Calculated properties

amorphous Ge37S63 / r2SCAN+D3 (remark: a learned potential made the glass) / formation energy per atom: -0.270 eV atom⁻¹
LuLiRb2Cl6 (Fm-3m) / r2SCAN+rVV10 / Vzz(Rb): 0.00 ×10²¹ V/m² / Vzz(Li): 0.00 ×10²¹ V/m² / Vzz(Lu): 0.00 ×10²¹ V/m² / Vzz(Cl): 4.43 ×10²¹ V/m² / (Vxx − Vyy)/Vzz at the Cl site: 0.00 / absolute value of the nuclear quadrupole coupling constant of chlorine: 8.75 MHz
orthorhombic bismuth tungsten oxide (Pca2_1) / PBEsol / maximum thickness-shear electromechanical coupling coefficient k²: 33.6 % / maximum effective transverse piezoelectric coefficient e31,f: 2.18 C/m2 / maximum piezoelectric energy-harvesting FOM (e31,f)²/(ε_0ε_r): 12.5 GPa
Fe4ThAs12 (Im-3), 57Fe Mössbauer resonance / r2SCAN / Fe isomer shift δ (vs. α-Fe): 0.22 mm/s / iron quadrupole splitting Δ: 0.33 mm/s / Vzz(Fe): 1.99 ×10²¹ V/m² / (Vxx − Vyy)/Vzz at the Fe site: 0.00
BaIn2Sb4 (Pnma) / r2SCAN+rVV10 shifted to the HSE06 gap / calculated E_onset − Eg: 0.32 eV / direct absorption edge (α = 10 μm⁻¹): 1.32 eV / direct-transition absorption coefficient α(589 nm): 62 per μm / photovoltaic efficiency limit of a 0.5 μm film from direct optical transitions: 14.7 %
TaP (tantalum monophosphide) (I4_1md) / PET-OMat-S (machine-learned potential) / compression modulus: 207 GPa; vs experiment: bulk modulus = 225 GPa (synchrotron XRD in a diamond anvil cell)
Pt5W (Cmmm), (1 0 0) surface plane, 7.8 Å film / WC (remark: doubtful: it includes the strain energy of another functional's geometry) / γ_surf: 2.6 J/m²
HfZr2Ga9 (P4/mmm) / r2SCAN / average volume per atom: 17 Å³ per atom
FeAlAm3S7 (P63) / r2SCAN / 3d-projected electron count per Fe site in the occupied bands: 6.2 / normalized first moment of the occupied Fe 3d projected density of states about EF: -4.27 eV / 3p-projected electron count per Al site in the occupied bands: 1.6 / 6d-projected electron count per Am site in the occupied bands: 1.9 / 5f-projected electron count per Am site in the occupied bands: 6.4 / normalized first moment of the occupied Am 5f projected density of states about EF: -0.77 eV
ordered Ni3Ga0.5Al1.5 (P2_1/m) / r2SCAN / 3d-projected electron count per Ni site in the occupied bands: 8.9 / normalized first moment of the occupied Ni 3d projected density of states about EF: -2.12 eV / 4s-projected electron count per Ga site in the occupied bands: 1.2 / normalized first moment of the occupied Ga 4s projected density of states about EF: -7.74 eV / 4p-projected electron count per Ga site in the occupied bands: 2.5 / normalized first moment of the occupied Ga 4p projected density of states about EF: -4.43 eV
Zn12CuMn2 (Pmmm) / r2SCAN / 3d-projected electron count per Mn site in the occupied bands: 5.7 / normalized first moment of the occupied Mn 3d projected density of states about EF: -3.16 eV / 3d-projected electron count per Cu site in the occupied bands: 9.8 / normalized first moment of the occupied Cu 3d projected density of states about EF: -3.30 eV / 3d-projected electron count per Zn site in the occupied bands: 10 / normalized first moment of the occupied Zn 3d projected density of states about EF: -7.76 eV
HfCrAl4 (Pmma) / r2SCAN / modulus of rigidity (G): 55.5 GPa / Young's modulus (Y): 141 GPa / Poisson ratio (ν): 0.27 / theoretical density: 5.65 g/cc / B: 103 GPa / universal anisotropy index (5G_V/GR + KV/KR − 6): 0.28
IrMn3Te8 (R-3m) / r2SCAN+rVV10 / magnetisation μ0M: 0.32 T / spin polarization at the Fermi level: 46 %
ordered Ga0.5Al0.5P (R3m) / r2SCAN / a-axis thermal pressure coefficient at 300 K: 1.2 MPa/K / ∂Pb/∂T at constant strain at 300 K: 1.2 MPa/K / ∂Pc/∂T at constant strain at 300 K: 1.1 MPa/K
RuB2 on Ge(001) / r2SCAN / interfacial energy γ: 1.45 J/m²
Ga8Rh (I4/mcm) / r2SCAN / calculated VBM–CBM gap: 0.0 eV
Lu6TeO12 (R-3), on the lattice of Y6TeO12 / r2SCAN / softest optical mode frequency at q = 0 (negative if unstable): 77.94 cm-1
amorphous O0.7143Nb0.2857, tungsten-for-niobium substitution, mean over sites / HSE06 (remark: this method missed its lab check; a learned potential made the glass; only 2 of 6 sites gave a value) / ε_vert(-1→0) − E_VBM: 3.81 eV / -1 → 0 charge transition level below the conduction band bottom, atoms fixed in the relaxed structure of charge state -1: 0.53 eV
GaAs covered by a-La0.9Si0.1O1.55 / r2SCAN (remark: a learned potential made the glass; this method failed its lab check) / volumetric mass density of the gate dielectric: 5.859 g/cc / ion-clamped dielectric constant of the insulator: 4.003
TbKS2 (R-3m), hydrogen interstitial / DD-RSH-CAM (remark: 4f levels left out) / (+1/-1) transition level above the valence band: 2.63 eV / (+1/-1) transition level below the conduction band: 1.32 eV
15R-zinc monosulfide, +3.6% uniaxial strain along [11-20], other dimensions held / PBEsol / softest optical mode frequency at q = 0 (negative if unstable): 48.20 cm-1 / average electronic part of the relative permittivity: 6.058 / orientationally averaged refractive index in the long-wavelength limit: 2.461; vs experiment: unstrained ZnS (phase not stated): electronic permittivity = 5.14 (298 K); unstrained ZnS (sphalerite, F-43m): refractive index = 2.37 (at 589 nm)
Ta5TiGe3 (R3) / PBEsol / theoretical density: 12.33 g/cc / average nearest-neighbor distance: 2.616 Å / a-axis length: 5.635 Å / mean nearest-neighbour (NN) distance of tantalum for a coordination number of 6: 2.709 Å
BiIn3Ba (I4mm) / r2SCAN+rVV10 / Vzz(Ba): 3.71 ×10²¹ V/m² / (Vxx − Vyy)/Vzz at the Ba site: 0.00 / absolute value of the nuclear quadrupole coupling constant of barium: 21.2 MHz / highest NQR transition frequency for Ba: 10.6 MHz / Vzz(Bi): 49.6 ×10²¹ V/m² / (Vxx − Vyy)/Vzz at the Bi site: 0.00
Ti3Fe8Sn (R3m) / r2SCAN / modulus of rigidity (G): 85.4 GPa / Young's modulus (Y): 212 GPa / Poisson ratio (ν): 0.24 / theoretical density: 7.21 g/cc / B: 139 GPa / universal anisotropy index (5G_V/GR + KV/KR − 6): 0.21